At the HSE06 level, trigonal LaAg3Sb2 (P-3m1) (sheared by +2.25% between the [1-100] and [11-20] axes) (remark: doubtful: the gap is so narrow that the bands may be crossed or inverted) shows a calculated min. direct gap of 0.746 eV.
According to B3LYP, perovskite potassium magnesium trifluoride has a mean atomic volume of 13.0 A^3/atom. In experiments on it, the volume is 12.70 Å³/atom (diffraction).
At the an optimally tuned hybrid (PBE-based) level, orthorhombic K2In(HF2)S2 (C222_1) shows a tuned short-range exact-exchange admixture of 29.0 % and a second central moment of the Wannier function used in the tuning procedure of 2.02 Å².
According to r²SCAN, trigonal Na3ReO5 (P3_121) has a distance to the convex hull of 0.0 meV per atom, a cohesion energy of 4.72 eV atom⁻¹, a calculated density of 4.71 g/cm³ and an energy of formation including the spin-orbit interaction of -1.937 eV atom⁻¹.
At the AMSET without the carriers' screening of phonons (r2SCAN's bands fitted to HSE06's, with spin-orbit coupling) level, cubic LiTiPtIn (F-43m) (temperature: 600, bands: hse06, carriers: holes, doping: 19) shows an AMSET-predicted Seebeck coefficient α at nh = 10¹⁹ cm⁻³ and T = 600 K of 630 μV K⁻¹, a p-type PF_max (AMSET, 600 K) of 101.0 μW/(cm K²), a maximum p-type power factor along the best axis at 600 K from AMSET of 101.0 μW/(cm K²), an AMSET peak σS² along the most favorable axis divided by σS² along the least favorable axis at equal p-type doping and 600 K of 1.0 and a peak p-type ZT at 600 K with an assumed lattice thermal conductivity of 2.62.
At the r2SCAN with HSE06 band edges level, the point defect Zn_i in monoclinic zinc oxysulfate (P2_1/m) (at the chemical potential limit most favorable to the defect) (remark: further charges may be stable) shows a defect formation energy E^f for a mid-gap Fermi level of 1.94 eV.
At the r²SCAN level, the (010) surface plane of orthorhombic NaMgBr2Cl (Pnma) shows a surface energy of 0.22 J m-2.
According to MGGAC, the neutral point defect Va_Te in hexagonal Nb2Se3Te (P-6m2) (36-site supercell) has a mean density of states in a window of roughly ±0.4 eV centred on EF of 0.655 states/eV per atom.
At the r2SCAN with HSE06's shift level, ZnO-Ga2O3-SnO2 glass (molar ratio 78.5:10.5:11) (remark: a learned potential made the glass) shows a refractive index at 633 nm of 2.016.
According to r2SCAN+rVV10, monoclinic UPo3 (P2_1/m) has an electron occupation of the 6d subshell per uranium atom of 2.5, a VBM-referenced center of mass of the occupied U 6d partial DOS of -2.77 eV, an electron occupation of the 5f subshell per uranium atom of 2.9, a VBM-referenced center of mass of the occupied U 5f partial DOS of -0.64 eV, an electron occupation of the 6p subshell per polonium atom of 4.1 and a VBM-referenced center of mass of the occupied Po 6p partial DOS of -2.18 eV.
At the r²SCAN level, tetragonal ruthenium monoboride (I4_1md) shows an interband contribution to ε2 at 0.5 eV of 26, an interband contribution to ε2 at 0.75 eV of 8.3, an interband contribution to ε2 at 1 eV of 5.2, an interband contribution to ε2 at 1.25 eV of 6.0, an interband contribution to ε2 at 1.5 eV of 21 and an interband contribution to ε2 at 2 eV of 19.
At the r²SCAN level, monoclinic ZnTeO4 (P2/c) shows a ΔHf of -1.25 eV atom⁻¹.
At the r2SCAN+rVV10 level, amorphous Si55B23Al22 oxide (remark: a learned potential made the glass; the cells have voids) shows a mass density (ρ) of 2.20 g/cm³.
According to r²SCAN, rhombohedral Cu3Mn3Te8 (R-3m) has a magnetization M of 0.73 μB/atom.
According to PBEsol, monoclinic YV2O6 (C2/m) has a maximum spin magnetic moment on a single atom of 0.495 μB.
At the r²SCAN level, hexagonal Ti4SnGeN2 (P-6m2) shows a B0 of 165 GPa.
At the HSE06 level, UNiGa5 (P4/mmm) (remark: not the ground state; doubtful) shows a magnetization M of 0.29 μB/atom.
According to r2SCAN+rVV10, triclinic LiHg2Cd8RuS12 (P1) has a calculated density of 5.15 g/cm³, an E_compound − E_competing phases of 139 meV per atom and a cohesion energy of 2.99 eV atom⁻¹.
At the r2SCAN+U level, the (011) surface plane of orthorhombic iron(II) sulfate (Pnma) (outermost layer half a plane of FeO2, subsurface O, from the bulk band edges) shows a surface IP of 7.16 eV.
At the r2SCAN+U level, Na6NiCl8 (Fm-3m) shows a ΔHf of -1.87 eV atom⁻¹.
At the r²SCAN level, orthorhombic Mg2ZnO3 (Cmc2_1) shows a Mg RMS displacement per axis at 298 K of 0.078 Å, a Zn RMS displacement per axis at 298 K of 0.080 Å and an O RMS displacement per axis at 298 K of 0.079 Å.
According to r²SCAN, tetragonal Y2Pd2Pt4Si (I4/mmm) has an electron occupation of the 3p subshell per silicon atom of 2.8 and a barycentre of the filled part of the Si 3p band referenced to the Fermi energy of -5.12 eV.
At the r2SCAN with spin–orbit coupling level, TaCo2Ni (I-4m2) shows a local orbital moment on Ni for spin quantisation along the c axis of -0.007 μB.
According to r²SCAN, tetragonal Y2Ir4Ga3Ge (P-4m2) has a plasma energy ħω_p of 4.10 eV, a Fermi velocity vF (rms) of 4.88 ×10⁵ m/s, a resistivity–mean free path product (ρλ) of 15.3 ×10⁻¹⁶ Ω m², a lowest plasma frequency ωp of 3.08 eV, a max. plasma freq. of 4.53 eV and a product of bulk resistivity and mean free path (ρ0λ) along the optimal axis of 12.5 ×10⁻¹⁶ Ω m².